Measured properties

KNO3 (III, R3m, hexagonal axes, Z = 3, 364 K, metastable, quenched state) by measurement -> unit cell volume 238.7 Å³, or 15.92 Å³ per atom
NiZr2 (cubic, Fd-3m, Z = 32, X-ray diffraction) by measurement -> unit cell volume 1807 Å³, or 18.82 Å³ per atom
HgTb (CsCl type, Pm-3m, 2 atoms per cell, 298 K) by measurement -> unit cell volume 49.75 Å³, or 24.88 Å³ per atom
CaC2 (I, tetragonal, I4/mmm, Z = 2) by measurement -> unit cell volume 96.54 Å³, or 16.09 Å³ per atom
Cu2ZnSnS4 (I-4, 16 atoms per cell, single crystal, off-stoichiometric, Cu/(Zn+Sn)=0.99, Zn/Sn=0.90) by measurement -> unit cell volume 320.1 Å³, or 20.01 Å³ per atom
Tl2O3 (Ia-3, Z = 16, diffraction) by measurement -> unit cell volume 1169 Å³, or 14.61 Å³ per atom
NiS (α, NiAs type, P63/mmc, Z = 2, 298 K) by measurement -> unit cell volume 54.83 Å³, or 13.71 Å³ per atom
GdH2 (fluorite, Fm-3m, 12 atoms per cell, 298 K) by measurement -> unit cell volume 149.1 Å³, or 12.43 Å³ per atom
NdMnO3 (Pnma, Z = 4, diffraction) by measurement -> unit cell volume 238 Å³, or 11.90 Å³ per atom
ThAsSe (P4/nmm, 6 atoms per cell, 295 K, X-ray diffraction) by measurement -> unit cell volume 143.1 Å³, or 23.85 Å³ per atom
MgAl2O4 (spinel, Fd-3m, 56 atoms per cell, inversion 0.07) by measurement -> unit cell volume 528.1 Å³, or 9.43 Å³ per atom
CeNi9Si4 (tetragonal ordered variant of NaZn13 type, I4/mcm, 56 atoms per cell, x-ray diffraction) by measurement -> unit cell volume 702.8 Å³, or 12.55 Å³ per atom
ZrCo6Ge6 (P6/mmm, 13 atoms per cell, single crystal, X-ray diffraction) by measurement -> unit cell volume 173.2 Å³, or 13.32 Å³ per atom
Sr7Au3 (P63mc, Z = 2, diffraction) by measurement -> unit cell volume 760 Å³, or 38.00 Å³ per atom
CsReO4 (Pnma, Z = 4, 295 K, neutron powder diffraction) by measurement -> unit cell volume 491.9 Å³, or 20.50 Å³ per atom
In2AsPt8 (P4/mmm, 11 atoms per cell, powder diffraction) by measurement -> unit cell volume 176.7 Å³, or 16.06 Å³ per atom
Na6MnCl8 (Fm-3m, 60 atoms per cell, diffraction) by measurement -> unit cell volume 1415 Å³, or 23.59 Å³ per atom
BaTe (Fm-3m, Z = 4, diffraction) by measurement -> unit cell volume 340.9 Å³, or 42.62 Å³ per atom
MnH8C6SN2O4 (Cmcm, Z = 4, 293 K, diffraction) by measurement -> unit cell volume 829.6 Å³, or 9.43 Å³ per atom
C (graphite, P63/mmc, 4 atoms per cell) by measurement -> unit cell volume 35.16 Å³, or 8.79 Å³ per atom
Cr3Os (Cr3Si type, Pm-3n, Z = 2) by measurement -> unit cell volume 102.3 Å³, or 12.79 Å³ per atom
ZnPo (F-43m, Z = 4, X-ray powder diffraction) by measurement -> unit cell volume 251.1 Å³, or 31.39 Å³ per atom
Sr2FeMoO6 (I4/mmm, 20 atoms per cell, diffraction) by measurement -> unit cell volume 245.6 Å³, or 12.28 Å³ per atom
Rb3As (Na3As type, P63/mmc, 8 atoms per cell) by measurement -> unit cell volume 340.4 Å³, or 42.54 Å³ per atom
Zr5Al4 (hexagonal Ti5Ga4-type, P63/mcm, 18 atoms per cell, 300 K, powder XRD) by measurement -> unit cell volume 355.5 Å³, or 19.75 Å³ per atom
USn3 (Pm-3m, Z = 1, diffraction) by measurement -> unit cell volume 97.97 Å³, or 24.49 Å³ per atom
PtS2 (CdI2 type, P-3m1, Z = 1) by measurement -> unit cell volume 54.7 Å³, or 18.23 Å³ per atom
GdRuPO (P4/nmm, 8 atoms per cell, powder) by measurement -> unit cell volume 126.2 Å³, or 15.78 Å³ per atom
Mg2PtSi (ordered Na3As type, P63/mmc, 8 atoms per cell) by measurement -> unit cell volume 133.9 Å³, or 16.73 Å³ per atom
VO2 (rutile, P42/mnm, Z = 2, metallic phase, above 340 K) by measurement -> unit cell volume 59.15 Å³, or 9.86 Å³ per atom
TiCl3 (DO5, R-3, hexagonal axes, Z = 6) by measurement -> unit cell volume 570.8 Å³, or 23.78 Å³ per atom
NaNdS2O8 (P-1, Z = 2, diffraction) by measurement -> unit cell volume 312.1 Å³, or 13.00 Å³ per atom